Computed values

Within DFT (PBEsol), TiPtSi (#216) is found to have a lowest optical phonon frequency at Γ (imaginary shown as negative) of 258.2 cm⁻¹, an average lattice thermal conductivity at 300 K of 31.08 W/mK and a lattice thermal conductivity (κxx + κyy + κzz)/3 at 300 K with one isotope per element of 32.53 W/mK.

Experiment gives CdSe (P63mc) at ambient pressure a thermal conductivity of 0.063 W/(cm K) (300 K). Experiment gives CdSe (hexagonal, point group 6mm, P63mc) at ambient pressure a thermal conductivity of 6.2 W/(m K) (single crystal, in the basal plane, 293 K) and a thermal conductivity of 6.9 W/(m K) (single crystal, along c, 293 K). wurtzite CdSe (#186) (at 2 gigapascals) was studied in DFT (PBEsol), where its lowest optical phonon frequency at Γ (imaginary shown as negative) equals 24.72 cm⁻¹, its average lattice thermal conductivity at 300 K equals 5.268 W/mK, its 300 K lattice thermal conductivity (LTC) transverse to the c axis equals 4.944 W/mK, its c-axis component of the lattice thermal conductivity tensor at 300 K equals 5.916 W/mK and its lattice thermal conductivity (κxx + κyy + κzz)/3 at 300 K with one isotope per element equals 5.390 W/mK.

In the lab, unstrained RuAs2 (Pnnm) shows a thermal conductivity of 16 W/(m K) (polycrystal, 295 K, laser flash). marcasite-type RuAs2 (Pnnm) (-0.75% biaxial strain in the (100) plane) was studied in DFT (PBEsol), where its lowest optical phonon frequency at Γ (imaginary shown as negative) equals 128.4 cm⁻¹, its average lattice thermal conductivity at 300 K equals 37.20 W/mK and its lattice thermal conductivity (κxx + κyy + κzz)/3 at 300 K with one isotope per element equals 39.55 W/mK.

dolomite-type SrB2SnO6 (#148) was studied in DFT (PBEsol), where its lowest optical phonon frequency at Γ (imaginary shown as negative) equals 117.0 cm⁻¹, its average lattice thermal conductivity at 300 K equals 7.241 W/mK, its 300 K lattice thermal conductivity (LTC) transverse to the c axis equals 8.181 W/mK, its c-axis component of the lattice thermal conductivity tensor at 300 K equals 5.360 W/mK and its lattice thermal conductivity (κxx + κyy + κzz)/3 at 300 K with one isotope per element equals 7.329 W/mK.

Within DFT (PBEsol), RuNbN2 (#187) is found to have a lowest optical phonon frequency at Γ (imaginary shown as negative) of -182.7 cm⁻¹.

Within PBEsol+D3, hexagonal Li3P (#194) ((0001) biaxial strain, ε = -2%) is found to have a lowest optical phonon frequency at Γ (imaginary shown as negative) of 132.0 cm⁻¹.

LiNaBr2 (P4/mmm) was studied in PET-OMAD-S (machine-learned potential), where its lowest optical phonon frequency at Γ (imaginary shown as negative) equals -148.4 cm⁻¹.

Within DFT (r2SCAN), ZnIn2 (Fm-3m) is found to have a lowest optical phonon frequency at Γ (imaginary shown as negative) of 100.8 cm⁻¹, an EPC constant λ of 0.569 and an electron MFP at 300 K of 11.25 nm.

ZrNbSi2 (#166) was studied in DFT (PBEsol), where its lowest optical phonon frequency at Γ (imaginary shown as negative) equals 167.7 cm⁻¹, its ab-plane electron-phonon resistivity at 300 K equals 45.95 μΩ-cm, its e-ph resistivity at 300 K (I ∥ c) equals 76.35 μΩ-cm, its EPC constant λ equals 0.662 and its electron MFP at 300 K equals 3.095 nm.

Within DFT (PBEsol), BeZnS2 (#160) (under uniaxial strain of +1% in the [0001] direction) is found to have a lowest optical phonon frequency at Γ (imaginary shown as negative) of 110.8 cm⁻¹, an average lattice thermal conductivity at 300 K of 26.78 W/mK, a 300 K lattice thermal conductivity (LTC) transverse to the c axis of 28.91 W/mK, a c-axis component of the lattice thermal conductivity tensor at 300 K of 22.54 W/mK and a lattice thermal conductivity (κxx + κyy + κzz)/3 at 300 K with one isotope per element of 29.02 W/mK.

β-Sn ((001) biaxial strain, ε = +3%) was studied in DFT (PBE), where its lowest optical phonon frequency at Γ (imaginary shown as negative) equals 37.10 cm⁻¹.

BeCdSSe (#156) was studied in optB86b-vdW, where its lowest optical phonon frequency at Γ (imaginary shown as negative) equals 69.85 cm⁻¹.

Sn2GeSi (P-4m2) was studied in GFN1-xTB (tight binding), where its lowest optical phonon frequency at Γ (imaginary shown as negative) equals 19.31 cm⁻¹.

When SiO2 (P42/mnm) is measured, the thermal conductivity is 80 W/(m K) (single crystal, 295 K, time-domain thermoreflectance). stishovite (SiO2) was studied in DFT (PBEsol), where its lowest optical phonon frequency at Γ (imaginary shown as negative) equals 211.6 cm⁻¹, its average lattice thermal conductivity at 300 K equals 80.50 W/mK, its 300 K lattice thermal conductivity (LTC) transverse to the c axis equals 62.93 W/mK, its c-axis component of the lattice thermal conductivity tensor at 300 K equals 115.6 W/mK and its lattice thermal conductivity (κxx + κyy + κzz)/3 at 300 K with one isotope per element equals 82.22 W/mK.

Within DFT (PBEsol), TiWIrCu (P4mm) is found to have a lowest optical phonon frequency at Γ (imaginary shown as negative) of 156.4 cm⁻¹.

Ru3Rh (#187) ((0001) plane strained biaxially by -1.5%, remaining dimensions unchanged) was studied in PET-MAD-S 1.6 (machine-learned potential), where its lowest optical phonon frequency at Γ (imaginary shown as negative) equals 120.7 cm⁻¹.

Within Stillinger-Weber (force field), wurtzite ZnS (P63mc) (+0.5% uniaxial strain along [0001]) is found to have a lowest optical phonon frequency at Γ (imaginary shown as negative) of 83.63 cm⁻¹.

Within DFT (PBEsol), Ta3TiC2 (P3m1) is found to have a lowest optical phonon frequency at Γ (imaginary shown as negative) of 27.05 cm⁻¹.

Within DFT (PBEsol), AgCu2Al (P-6m2) is found to have a lowest optical phonon frequency at Γ (imaginary shown as negative) of 122.8 cm⁻¹.

AlB2-type LuB2 (#191) was studied in PET-MAD-S 1.6 (machine-learned potential), where its lowest optical phonon frequency at Γ (imaginary shown as negative) equals 335.0 cm⁻¹.

NbPt (P63/mmc) was studied in DFT (PBEsol), where its lowest optical phonon frequency at Γ (imaginary shown as negative) equals 82.25 cm⁻¹.

ScPt2Sn (Fm-3m) was studied in PET-OMat-S (machine-learned potential), where its lowest optical phonon frequency at Γ (imaginary shown as negative) equals 14.60 cm⁻¹.

α-Ta2C ((0001) biaxial strain, ε = -3.6%) was studied in PET-MAD-S 1.6 (machine-learned potential), where its lowest optical phonon frequency at Γ (imaginary shown as negative) equals 122.8 cm⁻¹.

Within SevenNet-l3i5 (machine-learned potential), ordered Ba0.75Ca0.25Si2 (#65) is found to have a lowest optical phonon frequency at Γ (imaginary shown as negative) of -77.36 cm⁻¹.

When unstrained RuAl (Pm-3m) is measured, the resistivity is 14.3 μΩ cm (polycrystal, 300 K, van der Pauw). B2 RuAl ((001) biaxial strain, ε = +2.4%) was studied in DFT (PBEsol), where its lowest optical phonon frequency at Γ (imaginary shown as negative) equals 298.9 cm⁻¹, its ab-plane electron-phonon resistivity at 300 K equals 7.549 μΩ-cm, its e-ph resistivity at 300 K (I ∥ c) equals 7.086 μΩ-cm, its EPC constant λ equals 0.385 and its electron MFP at 300 K equals 8.200 nm.

Within PET-OMat-S (machine-learned potential), CoZnO2 (#156) is found to have a lowest optical phonon frequency at Γ (imaginary shown as negative) of 44.96 cm⁻¹.

Within PET-OMAD-S (machine-learned potential), WTiC (I-4m2) is found to have a lowest optical phonon frequency at Γ (imaginary shown as negative) of 115.3 cm⁻¹.

ZrRuNiSi2 (I-4m2) was studied in SevenNet-0 (machine-learned potential), where its lowest optical phonon frequency at Γ (imaginary shown as negative) equals 114.5 cm⁻¹.

AgCuAl2 (P-6m2) was studied in vdW-DF-C09, where its lowest optical phonon frequency at Γ (imaginary shown as negative) equals 78.41 cm⁻¹.

Within PET-OMat-S (machine-learned potential), TiTaNbC3 (#107) is found to have a lowest optical phonon frequency at Γ (imaginary shown as negative) of 154.5 cm⁻¹.

MgPdBi (#216) was studied in DFT (LDA), where its lowest optical phonon frequency at Γ (imaginary shown as negative) equals 138.9 cm⁻¹.

γ-TiAl ((001) biaxial strain, ε = +1.5%) was studied in EAM (force field), where its lowest optical phonon frequency at Γ (imaginary shown as negative) equals 272.4 cm⁻¹.